Calculated properties

Task: estimate the r²SCAN result for perovskite NaOsO3.
Answer: isochoric heat capacity (50 K) 12.0 J/(mol K), isochoric heat capacity (100 K) 41.5 J/(mol K), isochoric heat capacity (200 K) 79.5 J/(mol K), isochoric heat capacity (298 K) 97.5 J/(mol K), isochoric heat capacity (600 K) 116.0 J/(mol K) and isochoric heat capacity (1000 K) 121.5 J/(mol K)

Task: estimate the r²SCAN+U result for NiScGaO4 in Imma, orthorhombic.
Answer: isochoric heat capacity (50 K) 11.2 J/(mol K), isochoric heat capacity (100 K) 44.8 J/(mol K), isochoric heat capacity (200 K) 101.5 J/(mol K), isochoric heat capacity (298 K) 132.3 J/(mol K), isochoric heat capacity (600 K) 161.7 J/(mol K) and isochoric heat capacity (1000 K) 169.4 J/(mol K)

Task: estimate the r²SCAN result for D011 NiAl3.
Answer: energy above hull 0.0 meV/atom, cohesive energy 4.27 eV/atom, states at Fermi level 0.26 per eV per atom, unenhanced Sommerfeld coefficient 2.48 mJ/(mol K²) and density 4.05 g/cm³
In the lab, NiAl3 (Pnma) shows a density of 3.957 g/cm³ (X-ray).

Task: estimate the r²SCAN result for Pt14AgSb in Cmmm, orthorhombic.
Answer: energy above hull 43 meV/atom, cohesive energy 5.34 eV/atom, states at Fermi level 0.91 per eV per atom, unenhanced Sommerfeld coefficient 34.4 mJ/(mol K²), density 19.38 g/cm³ and formation energy with spin-orbit coupling -0.015 eV/atom

Task: estimate the r²SCAN result for Mg2CoSn2 in P21/m, monoclinic.
Answer: energy above hull 110 meV/atom, cohesive energy 2.98 eV/atom, states at Fermi level 0.43 per eV per atom, unenhanced Sommerfeld coefficient 5.10 mJ/(mol K²), density 5.45 g/cm³ and formation energy with spin-orbit coupling -0.047 eV/atom

Task: estimate the r²SCAN+rVV10 result for MnSbS3 in Pnma.
Answer: energy above hull 6 meV/atom, cohesive energy 3.71 eV/atom, states at Fermi level 0.09 per eV per atom, unenhanced Sommerfeld coefficient 1.10 mJ/(mol K²), density 4.36 g/cm³ and formation energy with spin-orbit coupling -0.609 eV/atom

Q: What does r²SCAN give for double perovskite Ba2CaIrO6?
A: The isochoric heat capacity (50 K) is 55 J/(mol K), the isochoric heat capacity (100 K) is 108 J/(mol K), the isochoric heat capacity (200 K) is 172 J/(mol K), the isochoric heat capacity (298 K) is 203 J/(mol K), the isochoric heat capacity (600 K) is 235 J/(mol K) and the isochoric heat capacity (1000 K) is 244 J/(mol K).

Task: estimate the r²SCAN result for MgVB4 in Immm.
Answer: energy above hull 41 meV/atom, cohesive energy 5.65 eV/atom, states at Fermi level 0.08 per eV per atom, unenhanced Sommerfeld coefficient 1.20 mJ/(mol K²) and density 3.81 g/cm³

Q: What does PBEsol+DMFT give for Ru2CdAl3 in Cmmm?
A: The electronic heat capacity coefficient γ is 5.208 mJ/(mol K²).

Q: What does r²SCAN give for MnAu2 in Pnma, orthorhombic?
A: The energy above hull is 50 meV/atom, the cohesive energy is 3.61 eV/atom, the states at Fermi level is 0.36 per eV per atom, the unenhanced Sommerfeld coefficient is 2.52 mJ/(mol K²), the density is 14.77 g/cm³ and the formation energy with spin-orbit coupling is -0.264 eV/atom.
In experiments on MnAu2 (body-centred tetragonal, I4/mmm), the density is 15.33 g/cm³ (powder, Debye-Scherrer X-ray diffraction).

Task: estimate the PBEsol+DMFT result for delafossite PdCoO2 in R-3m, rhombohedral.
Answer: electronic heat capacity coefficient γ 1.444 mJ/(mol K²)
In experiments on it, the Sommerfeld coefficient is 1.28 mJ/(mol K²).

Q: What does r²SCAN give for RhTi2Se4 in C2/m, monoclinic?
A: The energy above hull is 44 meV/atom, the cohesive energy is 4.64 eV/atom, the states at Fermi level is 0.53 per eV per atom, the unenhanced Sommerfeld coefficient is 8.82 mJ/(mol K²) and the density is 6.40 g/cm³.

Q: What does PBEsol+DMFT give for CaMgCo2Si2 in P-3m1 (at 6 GPa)?
A: The electronic heat capacity coefficient γ is 17.118 mJ/(mol K²).

Q: What does r²SCAN give for IrSb2O6 in P42/mnm, tetragonal?
A: The energy above hull is 118 meV/atom, the cohesive energy is 4.45 eV/atom, the states at Fermi level is 0.18 per eV per atom, the unenhanced Sommerfeld coefficient is 3.69 mJ/(mol K²), the density is 8.14 g/cm³ and the formation energy with spin-orbit coupling is -1.196 eV/atom.

Task: estimate the r²SCAN result for Y3AlO6 in Cmc21.
Answer: isochoric heat capacity (50 K) 21 J/(mol K), isochoric heat capacity (100 K) 71 J/(mol K), isochoric heat capacity (200 K) 149 J/(mol K), isochoric heat capacity (298 K) 189 J/(mol K), isochoric heat capacity (600 K) 231 J/(mol K) and isochoric heat capacity (1000 K) 242 J/(mol K)

Q: What does r²SCAN give for Li4Ga3Si3O12Cl sodalite?
A: The isochoric heat capacity (50 K) is 53 J/(mol K), the isochoric heat capacity (100 K) is 150 J/(mol K), the isochoric heat capacity (200 K) is 301 J/(mol K), the isochoric heat capacity (298 K) is 393 J/(mol K), the isochoric heat capacity (600 K) is 508 J/(mol K) and the isochoric heat capacity (1000 K) is 547 J/(mol K).

Q: What does r²SCAN give for Cu2GeSeS2 in Imm2, orthorhombic?
A: The isochoric heat capacity (50 K) is 44.4 J/(mol K), the isochoric heat capacity (100 K) is 87.6 J/(mol K), the isochoric heat capacity (200 K) is 125.4 J/(mol K), the isochoric heat capacity (298 K) is 137.4 J/(mol K), the isochoric heat capacity (600 K) is 146.4 J/(mol K) and the isochoric heat capacity (1000 K) is 148.2 J/(mol K).

Q: What does r²SCAN+U give for BaCr3(BO3)4 in R32?
A: The energy above hull is 92 meV/atom, the states at Fermi level is 0.41 per eV per atom, the unenhanced Sommerfeld coefficient is 19.2 mJ/(mol K²) and the density is 4.30 g/cm³.

Task: estimate the PBEsol+DMFT result for NbAuAl2 in P4/mmm, tetragonal (+1% (100) biaxial strain).
Answer: electronic heat capacity coefficient γ 3.664 mJ/(mol K²)

Task: estimate the r²SCAN result for AuIn2 in Fm-3m, cubic.
Answer: mean linear thermal expansion coefficient at 300 K 19.27 10⁻⁶/K, mean Grüneisen parameter at 300 K 2.240, heat capacity at constant pressure at 300 K 77.01 J/(mol K) and entropy at 298.15 K 140.58 J/(mol K)

Task: estimate the r²SCAN result for LaEuPt2 in Amm2, orthorhombic.
Answer: energy above hull 0.0 meV/atom, cohesive energy 5.54 eV/atom, states at Fermi level 0.72 per eV per atom, unenhanced Sommerfeld coefficient 6.76 mJ/(mol K²), density 11.42 g/cm³ and formation energy with spin-orbit coupling -1.128 eV/atom

Task: estimate the r²SCAN+rVV10 result for melt-quenched amorphous InAlZrOx (In:Al:Zr = 57:30:13) (remark: a learned potential made the glass).
Answer: vibrational entropy at 300 K 2.33 k_B per atom and zero-point energy 69.9 meV/atom

Q: What does r²SCAN+rVV10 give for δ-CsPbI3?
A: The vibrational entropy (50 K) is 83.0 J/(mol K), the vibrational entropy (100 K) is 157.5 J/(mol K), the vibrational entropy (200 K) is 241.0 J/(mol K), the vibrational entropy (298 K) is 290.0 J/(mol K), the vibrational entropy (600 K) is 377.0 J/(mol K) and the vibrational entropy (1000 K) is 440.5 J/(mol K).
Measurements on CsPbI3 (Pnma) find a standard entropy of 300 J/(mol K) (at 298 K, by relaxation calorimetry).

Task: estimate the r²SCAN result for Sr2SnN2 in Cmce.
Answer: vibrational entropy (50 K) 14.5 J/(mol K), vibrational entropy (100 K) 48.0 J/(mol K), vibrational entropy (200 K) 105.0 J/(mol K), vibrational entropy (298 K) 146.5 J/(mol K), vibrational entropy (600 K) 228.0 J/(mol K) and vibrational entropy (1000 K) 290.0 J/(mol K)

Q: What does r²SCAN give for Pd6Cu2Al in Fmmm?
A: The energy above hull is 0.0 meV/atom, the cohesive energy is 4.37 eV/atom, the states at Fermi level is 0.39 per eV per atom, the unenhanced Sommerfeld coefficient is 8.37 mJ/(mol K²) and the density is 10.5 g/cm³.

Q: What does r²SCAN+U+rVV10 give for VOCl in Pmmn, orthorhombic?
A: The vibrational entropy (50 K) is 4.8 J/(mol K), the vibrational entropy (100 K) is 16.8 J/(mol K), the vibrational entropy (200 K) is 43.5 J/(mol K), the vibrational entropy (298 K) is 65.7 J/(mol K), the vibrational entropy (600 K) is 112.2 J/(mol K) and the vibrational entropy (1000 K) is 149.1 J/(mol K).
In experiments on it, the standard entropy is 18 cal/(mol K) (298 K).

Q: What does PBEsol+DMFT give for FeCoSi in Pnma, orthorhombic (under 7.5 GPa)?
A: The electronic heat capacity coefficient γ is 16.062 mJ/(mol K²).

Q: What does r²SCAN give for Ca3Sr3As4P2 in P-62m, hexagonal?
A: The lowest optical phonon at the zone centre (negative if imaginary) is 88.17 cm⁻¹, the mean linear thermal expansion coefficient at 300 K is 11.96 10⁻⁶/K, the mean Grüneisen parameter at 300 K is 1.222, the heat capacity at constant pressure at 300 K is 288.4 J/(mol K) and the entropy at 298.15 K is 422.8 J/(mol K).

Task: estimate the r²SCAN result for FePd5Cu6 in Immm, orthorhombic.
Answer: energy above hull 62 meV/atom, cohesive energy 4.12 eV/atom, states at Fermi level 0.50 per eV per atom, unenhanced Sommerfeld coefficient 14.3 mJ/(mol K²) and density 10.23 g/cm³

Q: What does r²SCAN+rVV10 give for YSe2S in Cmcm?
A: The energy above hull is 0.0 meV/atom, the cohesive energy is 4.69 eV/atom, the states at Fermi level is 0.15 per eV per atom, the unenhanced Sommerfeld coefficient is 1.36 mJ/(mol K²) and the density is 5.29 g/cm³.

Task: estimate the PBEsol+DMFT result for a 2D sheet of V2S in P4/nmm, tetragonal (layer count 1).
Answer: electronic heat capacity coefficient γ 7.983 mJ/(mol K²)

Q: What does r²SCAN give for HfInN2 in P4/mmm?
A: The mean linear thermal expansion coefficient at 300 K is 9.626 10⁻⁶/K, the mean Grüneisen parameter at 300 K is 2.097, the heat capacity at constant pressure at 300 K is 86.68 J/(mol K) and the entropy at 298.15 K is 99.92 J/(mol K).